First-principles data

## Cs2AgCeI6 (cesium silver cerium iodide) (Fm-3m, cubic)
r²SCAN+U results
ΔEf: -1.5 eV/atom

## intermetallic Ba2Mg3Ga2 (C2/m, monoclinic)
r²SCAN results
ΔEf: -0.3 eV/atom

## TiTa2Nb3C3 (titanium tantalum niobium carbide) (R3, rhombohedral)
HSE06 results
ΔEf: -0.7 eV/atom

## cubic ZrN
SCAN results
ΔEf: -2.0 eV/atom
measured: formation enthalpy = -365.3 kJ/mol (298 K, NIST-JANAF thermochemical tables)

## Ca3In2Sn3 (Cmcm)
r²SCAN results
ΔEf: -0.5 eV/atom

## Cu3ZnAl2 (Immm)
PBEsol results
ΔEf: -0.2 eV/atom

## ZrTiIr2Sb2 (Pm)
r²SCAN results
ΔEf: -1.0 eV/atom

## intermetallic Cd4Co (Ibam, orthorhombic)
r²SCAN results
remark: doubtful
ΔEf: 0.2 eV/atom

## La6IrSe3S2 (C2/m)
r²SCAN+rVV10 results
ΔEf: -2.1 eV/atom

## C5H3I2N (Fmm2, orthorhombic)
HSE06+D3(BJ) results
ΔEf: 0.0 eV/atom

## Fe6PtInN (iron platinum indium nitride) (I-4m2, tetragonal)
r²SCAN results
ΔEf: 0.0 eV/atom

## CsCdClBr2 (P2_1/m, monoclinic)
r²SCAN results
ΔEf: -1.6 eV/atom

## Li4RuO4 (lithium ruthenium oxide) (I4/m, tetragonal)
SevenNet-l3i5 (machine-learned potential) results
ΔEf: -1.5 eV/atom

## Nb2Ni (P63/mmc)
HSE06 results
ΔEf: 0.1 eV/atom

## intermetallic Zr2CrRh (Cmmm, orthorhombic)
BEEF-vdW results
ΔEf: -0.3 eV/atom

## Ni5Al2Ge (nickel aluminum germanide) (I4/mmm, tetragonal)
r²SCAN results
ΔEf: -0.4 eV/atom